Formula & Space group & System & Functional & Remark & Result & experimental value \\
\hline
Na3CeSm2S6 & C2/m & - & DFT-r2SCAN & - & E$_{f}$ -2.1 eV per atom & - \\
Ag2Ru2O7 & C2/m & - & DFT-r2SCAN & - & minimum ruthenium–oxygen bond distance d$_{min}$ 1.76 Å; minimum silver–oxygen bond distance d$_{min}$ 2.30 Å & - \\
TiHfSe$_{4}$ & No. 10 & - & r²SCAN with spin–orbit coupling & The undoped crystal's own electrons and holes change the coefficient by 10 μV/K or more up to 10¹⁹ per cm³ at 300 K, up to 10²⁰ at 600 K and up to 10²⁰ at 900 K, and the second set's often at heavier doping and lower temperature too. Those values hang on the overlap, and on giving electrons and holes the same relaxation time. r2SCAN can close a real gap. HSE06 gives these bands a gap of 0.27 eV & smallest principal value of intrinsic σ/τ at room temperature 0.97 ×10¹⁸ per Ω m s; smallest principal value of intrinsic σ/τ at 600 K 3.1 ×10¹⁸ per Ω m s; smallest principal value of intrinsic σ/τ at 900 K 6.5 ×10¹⁸ per Ω m s & - \\
InZnCuTi & No. 47 & - & DFT-r2SCAN & - & Ti 3d electron count per atom (filled states) 3.1; band center ε_3d − E$_{F}$ of occupied Ti states -1.45 eV; Cu 3d electron count per atom (filled states) 9.7; band center ε_3d − E$_{F}$ of occupied Cu states -3.11 eV; Zn 3d electron count per atom (filled states) 9.9; band center ε_3d − E$_{F}$ of occupied Zn states -7.48 eV & - \\
Re$_{4}$W$_{2}$Ta & No. 107 & - & DFT-r2SCAN & - & crystallographic density D$_{x}$ 19.70 g/cm3; ⟨d$_{NN}$⟩ 2.700 Å; a 3.141 Å; lattice constant c 22.10 Å; mean Ta-site bond distance (CN = 8) 2.751 Å & - \\
AsS2 & P21 & - & GW (G0W0 from r²SCAN) & - & computed minimum direct band gap 2.36 eV; VBM quasiparticle weight Z 0.75; QP weight at the CBM 0.77; computed band gap including spin-orbit coupling 2.36 eV; computed minimum direct band gap with spin-orbit coupling 2.36 eV & - \\
Co$_{8}$AsP$_{7}$O$_{28}$ & No. 1 & - & r²SCAN+U & the crystal is unstable & O$_{2}$ release energy 2.60 eV per molecule & - \\
cubic titanium carbide & - & Ru$_{Ti}$, substituted fraction x = 1/16 & vdW-DF3-opt1 & - & density of states within about 0.4 eV of the Fermi energy 0.302 states/eV per atom & - \\
HgMgSeTe & Pmn21 & - & PET-OMat-S (machine-learned potential) & - & isotropic shear modulus μ (Hill approximation) 13.91 GPa; Hill Young's modulus E$_{H}$ 37.13 GPa; ν (Hill average) 0.335; longitudinal sound speed in the polycrystalline material 3.150 km/s; polycrystalline transverse sound velocity 1.570 km/s; Debye temperature derived from elastic moduli 165.6 K & - \\
Cs2PdF5 & P4/mmm & - & r²SCAN shifted to the HSE06 gap & - & computed absorption onset energy minus bandgap 0.01 eV; photon energy at which the direct absorption coefficient reaches 10 μm⁻¹ 3.01 eV; absorption coefficient at 589 nm from direct transitions 0.00 per μm; theoretical maximum power conversion efficiency of a 0.5 μm thick solar cell from direct absorption 4.4 % & - \\
HfNaCl$_{14}$ & No. 1 & - & r²SCAN+rVV10 & - & saturation magnetization 0.025 T & - \\
Mo$_{5}$Ti$_{3}$ & No. 123 & - & DFT-HSE06 & - & density of states within about 0.2 eV of the Fermi energy 0.895 states/eV per atom & - \\
NiTi$_{4}$C$_{2}$ & No. 63 & - & DFT-r2SCAN & - & electronic density of states at the Fermi level N(E$_{F}$) 0.48 per eV per atom & - \\
OsPb$_{2}$Tl$_{2}$O$_{6}$ & No. 12 & - & DFT-r2SCAN & - & Tl 6s partial density of states at the Fermi level per eV per Tl atom 0.025; Tl 6p partial density of states at the Fermi level per eV per Tl atom 0.065; Pb 6s partial density of states at the Fermi level per eV per Pb atom 0.049; Pb 6p partial density of states at the Fermi level per eV per Pb atom 0.042; Os 5d partial density of states at the Fermi level per eV per Os atom 0.71; O 2p partial density of states at the Fermi level per eV per O atom 0.15 & - \\
SnCu$_{3}$Pd$_{12}$ & No. 123 & - & DFT-r2SCAN & - & plasma frequency 4.61 eV; rms band velocity at the Fermi level 3.40 ×10⁵ m/s; ρ·λ 9.70 ×10⁻¹⁶ Ω m²; minimum plasma frequency 4.24 eV; maximum plasma energy ħω_p 4.78 eV; ρλ product along the best axis 8.95 ×10⁻¹⁶ Ω m² & - \\
Sn$_{3}$Ga$_{2}$Cd$_{2}$ & No. 1 & - & HSE12 & - & computed band-gap energy 0.0 eV & - \\
Ir$_{4}$Cu$_{3}$CaO$_{12}$ & No. 204 & - & DFT-r2SCAN & - & mean-field transition temperature T$_{MF}$ 129 K; Weiss temperature 66 K; spin-wave bandwidth 296 meV & - \\
BaZrO$_{3}$(100) on Ba$_{3}$V$_{2}$O$_{8}$(0001) & - & - & r²SCAN+rVV10 & - & work per unit area to separate the interface into two free surfaces 0.867 J/m²; smallest cross-interface atomic separation 2.18 Å; interface dipole potential 2.21 eV & - \\
Ca$_2$Zn(BO$_3$)$_2$ & C2/m & - & DFT-r2SCAN & - & C44 5.0 GPa; C55 53.7 GPa; C66 62.7 GPa; C15 6.3 GPa; C25 -2.4 GPa; C35 2.3 GPa & - \\
InSmBa$_{2}$Te$_{5}$ & No. 36 & - & optB86b-vdW & - & a 4.569 Å; unit-cell parameter b 20.225 Å; lattice constant c 14.094 Å & a = 4.535, b = 20.151, c = 14.086 Å (153 K, diffraction, on the paper's own axes) \\
calcium titanium silicate & No. 15 & - & r²SCAN+D3 & - & E$_{f}$ -3.4 eV per atom & CaTiSiO5 (sphene): formation enthalpy = -2603.3 kJ/mol (298 K) \\
GaZn$_{3}$Cu & No. 63 & - & DFT-r2SCAN & - & minimum copper–gallium bond distance d$_{min}$ 2.48 Å; minimum copper–zinc bond distance d$_{min}$ 2.52 Å & - \\
K2Ti4O9 & C2/c & - & r²SCAN+U & - & magnetization M 0.0 μ_B/atom & - \\
Ba3(BO3)As & P63/mmc & - & DFT-HSE06 & - & computed minimum direct band gap 2.47 eV & - \\
GaSc$_{5}$S$_{4}$ & No. 87 & - & DFT-r2SCAN & - & Bader partial charge averaged over Sc sites 1.62 e; Bader partial charge averaged over Ga sites -1.84 e; Bader partial charge averaged over S sites -1.56 e & - \\
CrP2 on Si(111) & - & - & r²SCAN with HSE06 band edges & this method failed its lab check & Φ$_{Bn}$ 0.52 eV; Φ$_{Bp}$ 0.60 eV & - \\
NiMo$_{2}$ & No. 139 & - & DFT-r2SCAN & - & Mo 4d electron count per atom (filled states) 5.2; band center ε_4d − E$_{F}$ of occupied Mo states -3.01 eV; Ni 3d electron count per atom (filled states) 8.8; band center ε_3d − E$_{F}$ of occupied Ni states -2.39 eV & - \\
wurtz-stannite FeCu$_{2}$SiS$_{4}$ & - & (120) surface, CuS termination above FeS and CuS & DFT-r2SCAN & - & surface energy γ 0.4 J/m² & - \\
Sr2HfPtO6 & C2/m & at 20 GPa & DFT-HSE06 & - & computed direct band gap 3.974 eV; hole effective mass m$_{h}$* harmonically averaged over directions 2.460 mₑ & - \\
P21/m TaSe3(001) on R-3 CaSnO3(0001) & - & - & r²SCAN+rVV10 & this method failed a lab check: work of separation & work per unit area to separate the interface into two free surfaces 0.372 J/m² & - \\
Co2Si-type distrontium germanide & - & positive charge carriers (holes) & HSE06 with spin–orbit coupling & - & peak thermoelectric power factor per relaxation time at room temperature 8.8 ×10¹⁰ W/(m K² s); peak thermoelectric power factor per relaxation time at 600 K 17 ×10¹⁰ W/(m K² s); peak thermoelectric power factor per relaxation time at 900 K 24 ×10¹⁰ W/(m K² s) & - \\
InRuO4 & P2/c & - & DFT-r2SCAN & without LO-TO splitting & highest phonon wavenumber at q = 0 (without LO–TO splitting) 761 cm⁻¹ & - \\